Crystal & Symmetry & System & Functional & Remark & Result & experiment \\
\hline
orthorhombic As4Be4CaNa & Cmmm & - & r²SCAN+rVV10, from the optical spectrum & - & plasma energy of the free electrons 4.05 eV & - \\
hexagonal AgKTe & P6_3/mmc & - & r²SCAN+rVV10 & - & lowest optical vibration 42 cm⁻¹; highest vibration at Γ, with the longitudinal shift 161 cm⁻¹; frequency of K in step with its own copies 112.8 cm⁻¹ & - \\
monoclinic Cl3IThZr3 & Pm & - & optB86b-vdW & - & exfoliation energy 16.4 meV/Å² & - \\
tetragonal F3InSn & P4mm & - & r²SCANh & - & energy of formation -2.12 eV per atom & - \\
orthorhombic Mo2NbW & Cmmm & - & PET-OMat-S (machine-learned potential) & - & energy of formation -0.05 eV per atom & - \\
rhombohedral B2CdO6Zr & R-3 & - & r2SCAN & - & volume 11.0 Å³ per atom & - \\
monoclinic CuO4Rb4 & Cm & - & r2SCAN & - & largest atomic moment 0.42 μB; magnetisation 0.06 T; lead of parallel spins over the best other order 0.0 meV per magnetic atom & - \\
antifluorite Li2Te & Fm-3m & - & HSE06@PBE & - & theoretical band gap 3.10 eV & - \\
K3TmV2O8 & P-3m1 & - & r2SCAN & - & mean screening shift of O 1s 1.58 eV & - \\
hexagonal Al2Pt3Sr & P6/mmm & - & PBEsol & - & volume 18.0 Å³ per atom & volume 18.02 Å³/atom (293 K, diffraction) \\
monoclinic Ca3Fe5O11 & Pm & - & r²SCAN+U & the magnetic order is undecided & largest atomic moment 3.89 μB; magnetisation 0.23 T; lead of parallel spins over the best other order -68 meV per magnetic atom & - \\
Y2Fe15Ga2 & R-3m & - & r2SCAN & - & net moment 1.97 μB per atom & - \\
ceria (ceric oxide) & Fm-3m & uniaxial strain ∥ [111]: +2% & WC & doubtful & hole mass (harmonic mean over directions) 1.364 m_e & - \\
Sr2NiPtO6 & C2/m & - & r²SCAN+U & the magnetic order is undecided & largest atomic moment 1.65 μB; magnetisation 0.00 T; size of the spin polarisation at Fermi level 0.0 %; lead of parallel spins over the best other order -4 meV per magnetic atom & - \\
rhombohedral Gd8H2N4O5 & R3m & - & r2SCAN & - & density 8.28 g/cm³; energy above competing phases 87 meV/atom; cohesive energy 6.10 eV/atom & - \\
TlCuMnS2 & I-4m2 & - & r2SCAN & - & mean electron mass 0.39 electron masses & - \\
orthorhombic dilithium metasilicate (Li2SiO3) & Cmc2_1 & - & evGW0 & - & theoretical band gap 9.28 eV & - \\
LiAuGe & F-43m & - & r2SCAN & - & width of the hyperbolic range of photon energy 0.00 eV; chroma C* 8; lightness L* 93; redness a* -2; yellowness b* 8; least plasma energy over polarisations 7.40 eV & - \\
monoclinic Cl3GaTe2Zn2 & Cm & - & r²SCAN+rVV10 & - & theoretical least direct gap 1.80 eV & - \\
tetragonal AlRu2Ti & P4/mmm & - & r2SCAN & - & density of states within about 0.2 eV of the Fermi level 0.587 states/eV per atom; mean Fermi velocity 4.014 10⁵ m/s; Drude plasma energy (mean over directions) 5.123 eV; Drude plasma energy (in the basal plane) 5.397 eV; Drude plasma energy (along c) 4.528 eV; resistivity times mean free path, ρλ (mean over directions) 10.39 10⁻¹⁶ Ω m² & - \\
monoclinic ordered BiI0.75Br0.25 & Cm & - & r²SCAN+rVV10 & - & mean electron mass 0.23 electron masses & - \\
Sr3RuO6 & P21/c & - & r2SCAN & the magnetic order is undecided & largest atomic moment 1.09 μB; magnetisation 0.16 T; size of the spin polarisation at Fermi level 100 %; lead of parallel spins over the best other order 0.0 meV per magnetic atom & - \\
rhombohedral AgHO4Sc2 & R-3m & - & HSE06 & - & theoretical least direct gap 4.48 eV & - \\
baddeleyite-type scandium oxide fluoride & - & - & r2SCAN & - & net moment 0.00 μB per atom & - \\
monoclinic Cr2Na2O6Si & C2 & - & PBE & - & net moment 0.00 μB per atom & - \\
monoclinic C2SiW & Pm & under uniaxial strain of +1.5% in the [010] direction, other dimensions fixed & SevenNet-l3i5 (machine-learned potential) & - & energy relative to the unstrained cell 3.000 meV/atom; uniaxial stress, positive in tension 5.355 GPa & - \\
orthorhombic BrIn3P2S & Pmn2_1 & - & r²SCAN+rVV10 & - & density-of-states mass of the electrons 0.16 mₑ; electron mass in the lightest direction 0.15 mₑ; electron mass in the heaviest direction 0.20 mₑ; electrons' distance to the next band at their edge 0.53 eV; density-of-states mass of the holes 1.44 mₑ; hole mass in the lightest direction 0.42 mₑ & - \\
Sc3Os3Cu2Be & C2/m & - & r2SCAN & - & net moment 0.00 μB per atom & - \\
cubic CdNTi3 & Pm-3m & - & r2SCAN & - & energy of formation -0.90 eV per atom & - \\
trigonal CCl2LiY2 & P-3m1 & - & r2SCAN & - & density 3.98 g/cm³; energy above competing phases 2 meV/atom; cohesive energy 4.91 eV/atom; states at Fermi level 0.24 per eV per atom & - \\
tetragonal MgSe3Zn2 & I-4m2 & - & PET-OMat-S (machine-learned potential) & without LO-TO splitting & top optical phonon 311 cm⁻¹ & - \\
tetragonal Al2CuNi & P4/mmm & - & r2SCAN & without LO-TO splitting & top optical phonon 362 cm⁻¹ & - \\